Within hybrid DFT (HSE06), TiVW2N4 [Amm2] is found to have a density of states within about 0.2 eV of the Fermi level of 0.181 states/eV per atom.

Within r²SCAN+U, RbCrF5 [Pmc21] is found to have a calculated least direct gap of 1.31 eV.

Within DFT (r2SCAN), Ni1 Si3 Y1 [Cmmm] (remark: metallic, and in good metals electrons carry most of the heat) is found to have an electronic thermal conductivity by Wiedemann Franz at 300 K of 25 W/(m K), a bulk over shear modulus of 1.36, a longitudinal sound speed of 7.31 km/s, a transverse sound speed of 4.45 km/s, a mean sound speed of 4.92 km/s, a Debye temperature of 578 K and a minimum lattice thermal conductivity of 1.4 W/(m K). Experimentally, Ni1 Si3 Y1 (Cmmm) has a Debye temperature of 466 K (orthorhombic Cmmm, single crystal, calorimetric, thermal relaxation calorimetry).

Within TASK, InHgF3 [Pm-3m] (remark: doubtful) is found to have a hole mass (harmonic mean over directions) of 0.598 m_e.